Calculated properties

tetragonal CsRhSb (P4/nmm) by optB88-vdW => net magnetic moment 0.00 μB per atom
monoclinic Na2HfS3 (C2/m) by G0W0 with the Bethe-Salpeter equation (from r2SCAN) => energy of the lowest direct exciton by G0W0 and the Bethe-Salpeter equation 3.42 eV, calculated binding energy of the exciton that the optical gap counts 0.32 eV
Sr2ZnN2 (I4/mmm), at 5 GPa by HSE06@PBE => calculated smallest direct gap 1.824 eV
cubic MnNi2Cd (Fm-3m) by r2SCAN => volume 13.5 Å³ per atom
WMoSe4 (Cc), sheet, 2 layers by SevenNet-l3i5+D3(BJ) (machine-learned potential) => cleavage energy 0.58 J/m²
orthorhombic Mn2ZrSe4 (Cmmm) by r2SCAN+rVV10 => density 5.48 g/cm³, cohesive energy 4.55 eV/atom
WC-type TaC (P-6m2) by PET-OMAD-S (machine-learned potential) => elastic constant C44 96.47 GPa, Poisson's ratio (Hill average) 0.295, longitudinal speed of sound in a polycrystal 5.592 km/s, transverse speed of sound in a polycrystal 3.015 km/s, elastic Debye temperature 446.3 K [observed: TaC (Fm-3m): Poisson's ratio 0.24 (298 K), Debye temperature 573 K (from elastic constants, per gram-atom of alloy)]
cubic Al4Sb3As (P-43m) by PBEsol => hole mass (harmonic mean over directions) 0.176 m_e, shear modulus (Hill average) 30.91 GPa, Young's modulus (Hill average) 78.67 GPa, highest zone-centre vibration of the computed cell 348.8 cm⁻¹, energy of mixing from AlAs and AlSb in the F-43m structure 23.06 meV/atom
rock-salt CaSe (Fm-3m), +2% biaxial strain in the (001) plane by PBE+D3 => calculated smallest direct gap 3.127 eV [observed: unstrained CaSe (Fm-3m): smallest direct gap 4.9 eV]
triclinic Pd2BrCl3 (P1), temperature: 300, bands: hse06, carriers: holes, doping: 19 by phonons at Γ and the response to a field (r2SCAN+rVV10) => static permittivity, as AMSET was given it 6.7, polar phonon's effective energy 29 meV
trigonal K2Sb2Al2O7 (P-3m1) by rev-vdW-DF2 => mean electron effective mass 0.70 electron masses
trigonal Cd2HgS3 (P3m1) by GW (G0W0@PBE) => calculated smallest direct gap 0.967 eV